{"formula": "SiSeS", "sg": "P2/m", "xc": "rVV10", "lowest zone-center optical phonon frequency (negative if imaginary) [cm-1]": 114.6}
{"formula": "Y5P4", "sg": "I4/m", "xc": "HSE06", "crystal density [g/cm^3]": 4.26}
{"formula": "Sc2MnIr3Si4", "sg": "#115", "xc": "r2SCAN", "electric field gradient (EFG) Vzz at scandium nuclei [×10²¹ V/m²]": 1.97, "electric field gradient asymmetry η at the scandium nucleus": 0.10, "magnitude of the Sc quadrupole coupling constant [MHz]": 10.5, "Sc NQR frequency ν_NQR (highest line) [MHz]": 2.24, "electric field gradient asymmetry η at the manganese nucleus": 0.23}
{"formula": "Mn2Ni3Zn", "sg": "P4/mmm", "xc": "r2SCAN", "electric field gradient (EFG) Vzz at manganese nuclei [×10²¹ V/m²]": 0.75, "electric field gradient asymmetry η at the manganese nucleus": 0.00, "magnitude of the Mn quadrupole coupling constant [MHz]": 6.01, "Mn NQR frequency ν_NQR (highest line) [MHz]": 1.80, "electric field gradient (EFG) Vzz at zinc nuclei [×10²¹ V/m²]": -1.26, "electric field gradient asymmetry η at the zinc nucleus": 0.00}
{"formula": "Y2Rh3Ir2B4", "sg": "#69", "xc": "r2SCAN", "mean atomic volume [Å3/atom]": 13.6}
{"formula": "CdSnGeAsP", "sg": "#1", "xc": "r2SCAN", "plasma frequency ωp [eV]": 0.57, "root mean square (RMS) electron velocity on the Fermi surface [×10⁵ m/s]": 2.81, "λ × ρ0 [×10⁻¹⁶ Ω m²]": 453, "smallest intraband plasma frequency [eV]": 0.45, "Drude plasma energy (maximum over directions) [eV]": 0.68, "product of bulk resistivity and mean free path (ρ0λ) along the optimal axis [×10⁻¹⁶ Ω m²]": 325}
{"formula": "SrCu2O4", "sg": "#72", "xc": "r²SCAN+U", "mean atomic volume [Å3/atom]": 13.8}
{"formula": "CaY2Te4", "sg": "#12", "xc": "HSE06, of the electrons alone, at long wavelengths", "birefringence": 0.255, "RI": 2.577}
{"formula": "TlBa4Bi3O12", "sg": "#12", "xc": "r2SCAN", "Tl 6s partial density of states at the Fermi level per eV per Tl atom": 0.051, "Tl 6p partial density of states at the Fermi level per eV per Tl atom": 0.007, "Ba 5d partial density of states at the Fermi level per eV per Ba atom": 0.004, "Bi 6s partial density of states at the Fermi level per eV per Bi atom": 0.12, "Bi 6p partial density of states at the Fermi level per eV per Bi atom": 0.022, "O 2p partial density of states at the Fermi level per eV per O atom": 0.085}
{"formula": "Sc3P2Se", "sg": "#194", "xc": "r2SCAN", "density of states at the Fermi level [per eV per atom]": 0.25}
{"formula": "Fe4AlGe", "sg": "#12", "case": "(31-2)-oriented surface", "xc": "r2SCAN", "surface energy per unit area [J m-2]": 1.62}
{"formula": "Mg3MoP4", "sg": "#31", "case": "-1% strain applied along the [100] axis", "xc": "HSE06", "lowest zone-center optical phonon frequency (negative if imaginary) [cm-1]": 57.69}
{"formula": "Ba3PtBi3", "sg": "#12", "xc": "r²SCAN+rVV10", "N(EF) including spin-orbit coupling [per eV per atom]": 0.48}
{"formula": "LiGaCr4S8", "sg": "#216", "xc": "r2SCAN", "E_hull [meV per atom]": 0.0, "cohesive energy (E_coh) [eV/atom]": 4.11, "crystal density [g/cm^3]": 3.57}
{"formula": "α-AgGaO2", "sg": "R-3m", "xc": "r2SCAN", "mean atomic volume [Å3/atom]": 12.0, "experimental value": "AgGaO2 (Pna21): volume = 13.59 Å³/atom (293 K, diffraction)"}
{"formula": "La2OSeF2", "sg": "#166", "case": "electrons in the conduction band", "xc": "HSE06 + SOC", "thermoelectric power (TEP) at 900 K with doping of 1e+18 per cubic centimetre [uV/K]": -682, "thermoelectric power (TEP) at 900 K with doping of 1e+19 per cubic centimetre [uV/K]": -483, "thermoelectric power (TEP) at 900 K with doping of 1e+20 per cubic centimetre [uV/K]": -286, "thermoelectric power (TEP) at 900 K with doping of 1e+21 per cubic centimetre [uV/K]": -102}
{"formula": "Li14P2O3N6", "sg": "P-3", "xc": "r²SCAN + SOC", "bandgap (r2SCAN, SOC included) [eV]": 4.40}
{"formula": "YMg4Pd15", "sg": "#123", "xc": "r2SCAN", "Y 4d orbital occupancy per atom": 2.0, "barycentre of the filled part of the Y 4d band referenced to the Fermi energy [eV]": -2.84, "Pd 4d orbital occupancy per atom": 9.4, "barycentre of the filled part of the Pd 4d band referenced to the Fermi energy [eV]": -2.55}
{"formula": "C2H5N3OS", "sg": "#14", "xc": "r²SCAN+rVV10", "rms displacement of O along the a axis at 298 K [Å]": 0.182, "b-axis RMS displacement of O at 298 K [Å]": 0.211, "u_rms of O along c at 298 K [Å]": 0.170, "rms displacement of N along the a axis at 298 K [Å]": 0.145, "b-axis RMS displacement of N at 298 K [Å]": 0.170, "u_rms of N along c at 298 K [Å]": 0.182}
{"formula": "KZnF3 (100) (Pm-3m)/GaAs (100) (F-43m), coincidence cell 2", "xc": "r²SCAN+rVV10", "work of separation [J m-2]": 0.881, "d_min (film–substrate) [Å]": 1.94, "interface dipole [eV]": 0.207}
{"formula": "La3YZr4O14", "sg": "#166", "case": "p-type conduction", "xc": "r²SCAN + SOC", "maximum S²σ/τ at room temperature [×10¹⁰ W/(m K² s)]": 26, "maximum S²σ/τ at 600 K [×10¹⁰ W/(m K² s)]": 30, "maximum S²σ/τ at 900 K [×10¹⁰ W/(m K² s)]": 28}
{"formula": "Fe(C4H8O2)Cl2·2H2O", "sg": "P21/c", "xc": "derived from the RPA on the spins' coupling (on r²SCAN+U's orbitals)", "remark": "too small to rank the orders", "RPA stabilization energy of the lowest antiferro- or ferrimagnetic order over FM [meV per magnetic atom]": 0.2}
{"formula": "Rh2PdAl", "sg": "#123", "xc": "r2SCAN", "lowest zone-center optical phonon frequency (negative if imaginary) [cm-1]": 130.7}
{"formula": "PtAu2Ga6", "sg": "#71", "xc": "r2SCAN", "Pt 5d partial density of states at the Fermi level per eV per Pt atom": 0.22, "Au 5d partial density of states at the Fermi level per eV per Au atom": 0.083, "Ga 4s partial density of states at the Fermi level per eV per Ga atom": 0.15, "Ga 4p partial density of states at the Fermi level per eV per Ga atom": 0.31}
{"formula": "Ba3W2O9 (11-23) (R-3c) with a BiF3 (101) (Pnma) overlayer", "xc": "r²SCAN+rVV10 with HSE06 band edges", "valence band discontinuity ΔEv (positive if higher in BiF3) [eV]": -1.02}
{"formula": "Ni12Ga3Sn", "sg": "#123", "case": "Sn-119 Mossbauer data", "xc": "r2SCAN", "isomer shift at Sn nuclei (CaSnO3 or SnO2 standard) [mm/s]": 1.41, "Sn Mössbauer ΔEQ [mm/s]": -0.17, "electric field gradient (EFG) Vzz at tin nuclei [×10²¹ V/m²]": 2.01, "electric field gradient asymmetry η at the tin nucleus": 0.00}
{"formula": "ZrTeS", "sg": "#160", "xc": "r²SCAN+rVV10", "Zr 4d orbital occupancy per atom": 2.7, "Te 5s orbital occupancy per atom": 1.8, "barycentre of the filled part of the Te 5s band referenced to the Fermi energy [eV]": -11.13, "Te 5p orbital occupancy per atom": 4.3, "barycentre of the filled part of the Te 5p band referenced to the Fermi energy [eV]": -2.61, "S 3p orbital occupancy per atom": 4.6}
{"formula": "skutterudite LaOs4Sb12", "xc": "r2SCAN", "density of states at the Fermi level [per eV per atom]": 0.58}
{"formula": "MoCo8", "sg": "#139", "case": "(001)-oriented surface, 3.5 Å thick film", "xc": "PBEsol+DMFT", "largest local d moment surviving at long times in the paramagnet [μ_B]": 0.939, "max. d-shell μ_inst [μ_B]": 1.845, "quasiparticle mass enhancement": 2.850}
{"formula": "HfCoZn", "sg": "#63", "case": "+0.75% strain applied along the [100] axis", "xc": "HSE06", "remark": "without LO-TO splitting", "highest-frequency Γ mode without LO–TO splitting [cm-1]": 264}
{"formula": "Rb2LiBaBr5", "sg": "Cmc21", "xc": "r²SCAN+rVV10", "formation enthalpy [eV/atom]": -2.08}
{"formula": "RhF4", "sg": "#43", "case": "at a temperature of 600 K", "xc": "r2SCAN", "κ_lat [W m-1 K-1]": 2.4, "isotopically pure κph [W m-1 K-1]": 2.4, "phonon thermal conductivity for a grain size of 100 nm [W m-1 K-1]": 1.9, "lattice contribution to the thermal diffusivity [mm²/s]": 0.77, "volumetric specific heat at constant volume [MJ/(m³ K)]": 3.09, "specific-heat-weighted anharmonic phonon linewidth in percent of frequency": 5.2}